First-principles data

Formula  Space group  Case  Theory  Result  measured
alpha-manganese(II,III) oxide  -  -  RPBE  incompressibility 99 GPa  bulk modulus = 132.6 GPa (synchrotron X-ray diffraction to 7.2 GPa)
Bi2NiCs2  Cmcm, orthorhombic  non-spin-polarized  r2SCAN  enthalpy of formation -0.21 eV atom⁻¹  -
Cd5CaCl12  C2/m, monoclinic  -  r2SCAN + SOC  energy separation of the spin-split valence bands 0.00 meV; valence-band spin-splitting constant 0.00 eV Å; conduction-band spin splitting 0.00 meV; conduction band spin splitting parameter α_c 0.00 eV Å  -
ordered Ba0.25Sr0.75Al2  P3m1, trigonal  -  r2SCAN  enthalpy of formation -0.24 eV atom⁻¹  -
NaEuS2  R-3m  -  PBEsol  ρ(300 K) 59.0 uOhm cm  -
Ti4Mo2Au3C3  C2/c  -  r2SCAN  electronic density of states N(E_F) with SO coupling 0.45 per eV per atom  -
L12 GaFe3  -  -0.75% uniaxial strain parallel to [111]  r2SCAN+rVV10  density of states within about 0.2 eV of the Fermi energy 0.385 states/eV per atom; average v_F 3.534 10⁵ m/s; degree of spin polarisation around E_F -47.86 %; largest local magnetic moment (spin contribution) 2.532 Bohr magnetons; total energy per atom referenced to zero strain 0.715 meV/atom; uniaxial stress σ (positive in tension) -2.488 GPa  unstrained GaFe3 (Fm-3m): ordered moment = 2.5 μB (for Fe)
V6SiC3  P2_1/m, monoclinic  -  r2SCAN  modulus of rigidity (G) 123 GPa; Young's modulus 316 GPa; Poisson ratio 0.28; volumetric mass density 5.68 g/cm^3; inverse volume compressibility 243 GPa; elastic anisotropy (universal index) 0.30  -